Q: What does PET-MAD-S 1.6 (machine-learned potential) give for CsAgI2 (P4/nmm)?
A: The shear modulus (Hill average) is 4.47 GPa, the Young's modulus (Hill average) is 11.99 GPa, the elastic constant C11 is 19.40 GPa, the elastic constant C12 is 15.96 GPa, the elastic constant C13 is 4.55 GPa and the elastic constant C33 is 23.97 GPa.

Q: What does r2SCAN with spin–orbit coupling give for hole-type charge carriers in CoSb3 (Im-3, no. 204) (remark: The undoped crystal's own electrons and holes change the coefficient by 10 μV/K or more up to 10¹⁸ per cm³ at 600 K and up to 10¹⁹ at 900 K, and the second set's often at heavier doping and lower temperature too. Those values hang on the gap, and on giving electrons and holes the same relaxation time. HSE06 gives these bands a gap of 0.65 eV)?
A: The highest power factor over relaxation time (300 K) is 16 ×10¹⁰ W/(m K² s), the highest power factor over relaxation time (600 K) is 29 ×10¹⁰ W/(m K² s) and the highest power factor over relaxation time (900 K) is 39 ×10¹⁰ W/(m K² s).

Q: What does DFT (r2SCAN) give for SrCa2In2Ge (Cmcm, no. 63)?
A: The electrons per atom (filled shells, In 5s) is 1.4, the band centre from the Fermi level (filled shells, In 5s) is -5.15 eV, the electrons per atom (filled shells, In 5p) is 2.8, the band centre from the Fermi level (filled shells, In 5p) is -1.53 eV, the electrons per atom (filled shells, Ge 4s) is 1.6 and the band centre from the Fermi level (filled shells, Ge 4s) is -7.92 eV.

Q: What does r2SCAN shifted to the HSE06 gap give for AgBiSeF2 (Cmcm, no. 63)?
A: The refractive index at long wavelengths is 2.29, the electronic permittivity is 5.25, the refractive index at 589 nm is 2.44, the birefringence at long wavelengths is 0.254, the birefringence at 589 nm is 0.324 and the Abbe number is 11.

Q: What does hybrid DFT (HSE06) give for Sr2PdPtCd6 (Amm2, no. 38)?
A: The calculated band gap is 0.0 eV.

Task: estimate the r2SCAN+rVV10 result for In4Bi3Sb (P-43m, no. 215).
Answer: density 6.77 g/cm³, energy above competing phases 3 meV/atom, cohesive energy 2.70 eV/atom and states at Fermi level 0.01 per eV per atom

Q: What does r2SCAN+rVV10 give for BaAu4As2 (C2/m, no. 12)?
A: The volume is 24 Å³ per atom.

Q: What does BEEF-vdW give for perite PbBiO2Cl?
A: The lattice constant a is 5.753 Å, the lattice constant b is 12.824 Å and the lattice constant c is 5.690 Å.
Experiment gives it a = 5.627, b = 12.425, c = 5.575 Å (diffraction, on the paper's own axes).

Q: What does r2SCAN+rVV10 give for C14H12CdN8S2 (P-1, no. 2) (remark: without LO-TO splitting)?
A: The top optical phonon is 3194 cm⁻¹.

Task: estimate the TASK result for CsRbCaMgSb2 (Pmm2, no. 25) (superlattice period 1 + 1).
Answer: mean electron mass 0.31 electron masses

Q: What does r2SCAN+U give for CsMn2V2O7Cl (Pma2, no. 28)?
A: The electrons per atom (filled shells, Cs 5p) is 6.0, the band centre from the valence band top (filled shells, Cs 5p) is -7.44 eV, the electrons per atom (filled shells, Mn 3d) is 5.1, the band centre from the valence band top (filled shells, Mn 3d) is -2.72 eV, the electrons per atom (filled shells, V 3d) is 2.9 and the band centre from the valence band top (filled shells, V 3d) is -4.53 eV.

Task: estimate the r2SCAN+rVV10 result for ScInTe3 (Cmc21) (at 300 K).
Answer: frequency below which heat is carried in 100 nm grains (50%) 38 cm-1 and frequency below which heat is carried in 100 nm grains (90%) 78 cm-1